Values from experiment

[experimental] RuI3 (hexagonal, P63/mcm, Z = 2): conventional cell volume = 263 Å³
[experimental] ZrV2 (C14, P63/mmc, 12 atoms per cell): conventional cell volume = 210 Å³
[experimental] RbSmGeSe4 (P212121, 28 atoms per cell, 298 K, diffraction): conventional cell volume = 838 Å³
[experimental] Gd2Zr2O7 (pyrochlore, Fd-3m, Z = 8, powder, 298 K, approximate, high-temperature XRD): conventional cell volume = 1170 Å³